First-principles data

r2SCAN+rVV10 shifted to the HSE06 gap predicts that K$_{2}$Mn$_{3}$Te$_{4}$ [#72] has a refractive index n along [100] at λ = 589 nm of 2.58, a b-axis refractive index at 589 nm of 2.59 and a refractive index n$_{c}$ at 589 nm of 2.59. r2SCAN shifted to the HSE06 gap predicts that Ag$_{2}$Se$_{2}$O$_{7}$ [#12] has a b-axis refractive index at 589 nm of 2.05, a n at 589 nm along the indicatrix axis 27° from the crystallographic c axis of 2.06 and a n(589 nm) at 17° from the a axis of 2.19. r2SCAN shifted to the HSE06 gap gives Ca$_{5}$P$_{4}$ [#64] a refractive index n along [100] at λ = 589 nm of 3.16, a b-axis refractive index at 589 nm of 3.11 and a refractive index n$_{c}$ at 589 nm of 3.22. r2SCAN shifted to the HSE06 gap gives GeO2 [Pna21] a refractive index n along [100] at λ = 589 nm of 1.62, a b-axis refractive index at 589 nm of 1.64 and a refractive index n$_{c}$ at 589 nm of 1.62. Measurements on GeO2 (P3121) find a refractive index of 1.735 (at 589 nm, along c, polarizing microscope). Measurements on GeO2 (α-quartz type, P3121) find a refractive index of 1.695 (in the basal plane). r2SCAN shifted to the HSE06 gap gives CsKB$_{8}$O$_{12}$F$_{2}$ [#150] a RI at 589 nm (polarization ⊥ c) of 1.57 and a refractive index n$_{c}$ at 589 nm of 1.48. r2SCAN+rVV10 shifted to the HSE06 gap gives Rb$_{2}$MoSe$_{2}$S [#12] a b-axis refractive index at 589 nm of 2.07, a n(589 nm) at 22° from the a axis of 2.35 and a n at 589 nm along the indicatrix axis 58° from the crystallographic c axis of 3.57. r2SCAN+rVV10 shifted to the HSE06 gap predicts that C$_{16}$H$_{17}$NO$_{4}$S$_{2}$ [#2] has a real part of the refractive index at 589 nm with the electric field 54° off the b axis of 1.73, a n at 589 nm along the indicatrix axis 24° from the crystallographic c axis of 1.88 and a n(589 nm) at 27° from the a axis of 2.19. r2SCAN+rVV10 shifted to the HSE06 gap predicts that K$_{2}$CuAsCl$_{6}$ [#5] has a b-axis refractive index at 589 nm of 2.17, a n at 589 nm along the indicatrix axis 18° from the crystallographic c axis of 2.22 and a n(589 nm) at 56° from the a axis of 2.37.